The ionization energy is 5.99 eV for aluminum, 8.15 eV for silicon, 10.49 eV for phosphorus, 10.36 eV for sulfur, 12.97 eV for chlorine, 15.76 eV for argon, 4.34 eV for potassium, 6.11 eV for calcium, 6.56 eV for scandium and 6.83 eV for titanium.